Calculated properties

At the r²SCAN level, Zr₂Cr₄Zn₃C₃ (C2/c, No. 15) shows a resistivity times mean free path along worst axis of 48.4 ×10⁻¹⁶ Ω m².

At the r²SCAN level, Al₄CON₂ (I-42m, No. 121) (remark: without LO-TO splitting) shows a highest zone-center phonon frequency of 838 cm-1.

According to HSE06, N on Si's site in Si2(CN2)N2 (Aea2) has a zero phonon line (electron capture at charge 0) of 3.33 eV, a relaxation energy (electron capture at charge 0) of 1.43 eV, a mean phonon energy (electron capture at charge 0) of 83 meV, a lower bound on the Huang Rhys factor (electron capture at charge 0) of 17.3, a classical barrier to nonradiative capture (electron capture at charge 0) of 0.63 eV and an emission peak if radiative (electron capture at charge 0) of 1.90 eV.

According to r2SCAN shifted to the HSE06 gap, Cs₃F₅ (Fdd2, No. 43) has a refractive index at long wavelengths of 1.67, an electronic permittivity of 2.77, a refractive index at 589 nm of 1.86, a birefringence at long wavelengths of 0.226, a birefringence at 589 nm of 0.481 and an onset of direct absorption at 1 per μm of 2.52 eV.

At the r2SCAN+rVV10 level, HfTiPtS₆ (Cm, No. 8) shows a formation energy of -1.3 eV/atom.

At the r²SCAN level, Mg2Ag2Ga (C2/m) shows a reflectance (450 nm) of 73 %, a reflectance (550 nm) of 73 %, a reflectance (633 nm) of 72 % and a reflectance (650 nm) of 71 %.

According to r2SCAN+rVV10, RhTe5 (Cmmm) has a field gradient Vzz (Rh) of 7.90 ×10²¹ V/m² and a field gradient's asymmetry (Rh) of 0.05.

At the PBEsol level, LaTiAgN (Cmcm) shows a density of states within about 0.2 eV of the Fermi level of 0.570 states/eV per atom.

At the r2SCAN+rVV10 level, Pa-3 SrN2O6(110) on P31c Si3N4(10-10) shows a work of separation of 1.20 J/m², a shortest distance across of 1.70 Å and an interface dipole of 0.40 eV.

At the r²SCAN level, HfZrZn (Fmmm) shows an absorption of a small sphere in water (400 to 700 nm) of 15 μm²/μm³ and an absorption of a small sphere in water (700 to 1350 nm) of 4.2 μm²/μm³.

According to DD-RSH-CAM, a Hf-for-Al substitution in α-aluminum(III) oxide (remark: further charges may be stable) has a zero phonon line (hole capture at charge 0) of 8.11 eV, a relaxation energy (hole capture at charge 0) of 1.17 eV, a mean phonon energy (hole capture at charge 0) of 95 meV, a lower bound on the Huang Rhys factor (hole capture at charge 0) of 12.3, a classical barrier to nonradiative capture (hole capture at charge 0) of 10.31 eV and an emission peak if radiative (hole capture at charge 0) of 6.94 eV.

At the r2SCAN+rVV10 level, Ba₂ScMg₂Bi₄ (C2/m, No. 12) shows an absorption of a small sphere in water (400 to 700 nm) of 11 μm²/μm³ and an absorption of a small sphere in water (700 to 1350 nm) of 4.9 μm²/μm³.

According to r²SCAN, the Fe₂Ir₄ZnAl (0 0 1) surface (P4/mmm, No. 123) has a surface energy of 2.7 J/m2.

At the PBEsol level, CoPdAg₂In (P3m1, No. 156) (+1.6% equibiaxial strain in (0001)) shows a lowest optical phonon at the zone centre (negative if imaginary) of 86.73 cm⁻¹.

According to HSE06 + SOC, monoclinic cobalt diantimonide has a undoped conductivity over relaxation time (300 K) of 36 ×10¹⁸ per Ω m s, a undoped conductivity over relaxation time (600 K) of 43 ×10¹⁸ per Ω m s and a undoped conductivity over relaxation time (900 K) of 53 ×10¹⁸ per Ω m s.

At the r²SCAN level, Zr2Ni3Al5 (Cmc21) shows a resistivity times mean free path along worst axis of 79.7 ×10⁻¹⁶ Ω m².

According to r2SCAN+U shifted to the HSE06 gap, RhTiF₆ (P-1, No. 2) has a refractive index at 589 nm (at 21° from a) of 1.86, a refractive index at 589 nm (at 31° from c) of 1.89 and a refractive index at 589 nm (at 58° from b) of 1.97.

At the OFR2 level, rhombohedral Bi2Se3 (R-3m) shows a longitudinal speed of sound of 2.69 km/s, a transverse speed of sound of 1.57 km/s and a Debye temperature of 162 K. In the lab, it shows a Debye temperature of 182 K (calorimetric, low-temperature specific heat).

At the r2SCAN with HSE06 band edges level, Si on Zn's site in Cu2ZnSiS4 (Pc) (in the growth that favours it most) (remark: further charges may be stable) shows a formation energy with Fermi level at valence band top (charge -4) of 13.23 eV.

According to r²SCAN, CuMg₃O₄ (Cmmm, No. 65) has a net magnetic moment of 0.0 μB/atom.

At the r2SCAN+rVV10 level, Cs₂KSmCl₆ (Fm-3m, No. 225) shows a highest NQR line (Cl) of 1.30 MHz.

According to r2SCAN+rVV10, Cs2PbMgI6 (Fm-3m) has a band centre from the valence band top (filled shells, I 5p) of -1.22 eV.

According to r²SCAN, the Nb₂Co₃Ge (10-10) surface (P6₃/mmc, No. 194) (4.2 Å thick film) has a mean distance to the nearest neighbour of 2.404 Å, a distance between the film's outermost nuclei of 2.936 Å and a shortest distance between two atoms of 2.323 Å.

According to r²SCAN, Pd₄Te₃Se₂ (C2/m, No. 12) has a mean Bader basin volume (Pd) of 18.1 Å³, a mean Bader basin volume (Te) of 26.1 Å³ and a mean Bader basin volume (Se) of 21.7 Å³.

At the r2SCAN+rVV10 level, C20H25NO5 (P1) shows a nearest neighbours (C–H) of 1.08 Å, a nearest neighbours (C–O) of 1.36 Å, a nearest neighbours (C–C) of 1.38 Å and a nearest neighbours (C–N) of 1.45 Å.

According to PBEsol, CuScAl4O8 (R3m) (remark: doubtful) has a mean electronic relative permittivity of 4.176 and a long-wavelength refractive index (mean over directions) of 2.043.

According to r2SCAN+U+rVV10, InCrI6 (C2) has a mean electron effective mass of 5.50 m_e.

According to r2SCAN+rVV10, amorphous Hf67La23Ba10 oxide (remark: a learned potential made the glass) has a density of 8.033 g/cm³, a Young's modulus of 111.502 GPa, a mean coordination of the cations of 6.549, a mean bond length of 2.284 Å and a formation energy of -3.722 eV/atom.

At the r²SCAN level, the 193Ir Mössbauer spectrum of Ba₂GeIr₃O₁₂ (R-3m, No. 166) shows an isomer shift against Ir metal (Ir) of 0.29 mm/s.

According to r2SCAN and r2SCAN+rVV10, ordered La₂Se₀.₅S₂.₅ (Immm, No. 71) has a highest polar longitudinal frequency of 325 cm-1.

According to r2SCAN+rVV10, C₇H₁₂Li₂O₁₁S (P-1, No. 2) has a nearest neighbours (H–O) of 0.97 Å, a nearest neighbours (H–C) of 1.08 Å, a nearest neighbours (C–O) of 1.26 Å, a nearest neighbours (C–C) of 1.39 Å, a nearest neighbours (O–S) of 1.46 Å and a nearest neighbours (Li–O) of 1.88 Å.

At the HSE06 level, a F-for-Te substitution in Rb₂Te₃ (Pnma, No. 62) (4c (0.24, 0.25, 0.78)) shows a transition level above valence band (+1/0) of 0.50 eV, a transition level below conduction band (+1/0) of 0.88 eV, a transition level above valence band (0/-1) of 0.65 eV and a transition level below conduction band (0/-1) of 0.73 eV.